Simulation summary

Task: estimate the r2SCAN with HSE06 band edges result for Dy on Sr's site in Sr2InNbO6 (space group P21/c) (in the growth that favours it most) (remark: further charges may be stable).
Answer: formation energy with Fermi level at valence band top (charge +1) -2.81 eV, formation energy with Fermi level at valence band top (charge 0) 1.51 eV, formation energy with Fermi level at valence band top (charge -1) 6.86 eV and formation energy with Fermi level at valence band top (charge -3) 16.95 eV

Q: What does r2SCAN with spin–orbit coupling give for CrRh2Ir (space group #40)?
A: The magnetic anisotropy constant is 2.11 MJ/m³ and the magnetic anisotropy energy is 0.72 meV per magnetic atom.

Q: What does r2SCAN give for RbLuF4 (space group Cmcm)?
A: The electrons per atom (filled shells, F 2p) is 5.6 and the band centre from the valence band top (filled shells, F 2p) is -2.07 eV.

Q: What does LDA give for LiPtIn2 (space group #225)?
A: The density of states within about 0.2 eV of the Fermi level is 0.248 states/eV per atom and the mean Fermi velocity is 10.99 10⁵ m/s.

Task: estimate the r2SCAN result for Gd2Ni2Pb (space group #65).
Answer: volume 21.2 Å³ per atom

Q: What does r2SCAN+U give for Li3MnRhO6 (space group C2)?
A: The Curie temperature is 101 K, the mean field temperature is 164 K, the Curie Weiss temperature is -80 K, the magnon bandwidth is 60 meV, the spin wave stiffness is 298 meV Å² and the exchange stiffness is 1.1 pJ/m.

Q: What does r2SCAN give for CuAuGa (space group P42/mmc)?
A: The mean Bader charge (Cu) is 0.10 e, the mean Bader charge (Au) is -0.63 e and the mean Bader charge (Ga) is 0.53 e.

Task: estimate the r2SCAN result for Cs2AgLuF6 (space group #225).
Answer: energy above hull 0.0 meV/atom, cohesive energy 4.59 eV/atom and density 5.74 g/cm³

Q: What does r2SCAN shifted to the HSE06 gap give for KUNbO6 (space group Pnma)?
A: The refractive index at 589 nm (along a) is 2.06, the refractive index at 589 nm (along b) is 2.10 and the refractive index at 589 nm (along c) is 2.11.

Q: What does r2SCAN give for FrLaNb2O7 (space group P4/mmm)?
A: The hole mass (in the ab plane) is 2.1 m_e.

Task: estimate the r2SCAN result for cementite (Fe3C) (space group #62) (remark: elastically unstable).
Answer: elastic constant (C44) -8.4 GPa, elastic constant (C55) 123 GPa and elastic constant (C66) 120 GPa

Task: estimate the WC result for Ge3SeTe2 (space group #139).
Answer: volume 24.4 Å³ per atom

Task: estimate the r2SCAN result for Gd3In5 (space group Cmcm).
Answer: electrons per atom (filled shells, In 5p) 2.1 and band centre from the Fermi level (filled shells, In 5p) -2.38 eV

Q: What does r2SCAN give for Al2O3 (space group #33) (300 K)?
A: The cubic forces at classical thermal displacements percent of harmonic is 11, the four phonon percent of heat carrying phonons scattering is 11 and the tunnelling percent of conductivity is 12.

Q: What does r2SCAN+U give for the (010) surface of MnGe2F6 (space group P21/c) (ending in Ge over F, F and F)?
A: The moment within spheres of topmost atoms (Mn) is 4.20 μB.

Q: What does r2SCAN give for Lu2ZnO4 (space group #12)?
A: The mean Bader charge (Lu) is 2.19 e, the mean Bader charge (Zn) is 1.22 e and the mean Bader charge (O) is -1.40 e.

Task: estimate the r2SCAN result for NiIr4ZnGa2 (space group #123).
Answer: absorption of a small sphere in water (400 to 700 nm) 13 μm²/μm³ and absorption of a small sphere in water (700 to 1350 nm) 4.9 μm²/μm³

Task: estimate the r2SCAN result for MoAl5 (space group #182).
Answer: lattice constant a 4.873 Å and lattice constant c 8.831 Å
In experiments on MoAl5 (P6322), a = 4.912, c = 8.86 Å (diffraction).

Q: What does r2SCAN give for orthorhombic Fe3B (space group #62)?
A: The formation energy is -0.16 eV per atom.

Q: What does r2SCAN give for a (11-3)-oriented NaLa2OsO6 surface (space group #14) (outermost layer O, subsurface 2 O)?
A: The surface energy is 1.12 J/m².

Q: What does r2SCAN give for Ag4Au7Ge (space group #2)?
A: The nearest neighbours (Au–Ge) is 2.57 Å, the nearest neighbours (Au–Au) is 2.71 Å, the nearest neighbours (Ag–Ag) is 2.83 Å and the nearest neighbours (Ag–Au) is 2.83 Å.

Q: What does r2SCAN+rVV10 give for the 121Sb Mössbauer spectrum of Hg3Sb2Br2 (space group P-1)?
A: The isomer shift against InSb (Sb) is -2.27 mm/s, the quadrupole coupling (Sb) is 7.99 mm/s, the field gradient Vzz (Sb) is -18.2 ×10²¹ V/m² and the field gradient's asymmetry (Sb) is 0.64.

Task: estimate the r2SCAN+U result for MnSbO4 (space group Cm).
Answer: states at the Fermi level per eV per atom of its element (Mn 3d) 0.15, states at the Fermi level per eV per atom of its element (Sb 5s) 0.001, states at the Fermi level per eV per atom of its element (Sb 5p) 0.003 and states at the Fermi level per eV per atom of its element (O 2p) 0.031

Task: estimate the SOGGA result for Ca2H3Br (space group #164).
Answer: static dielectric constant 13.7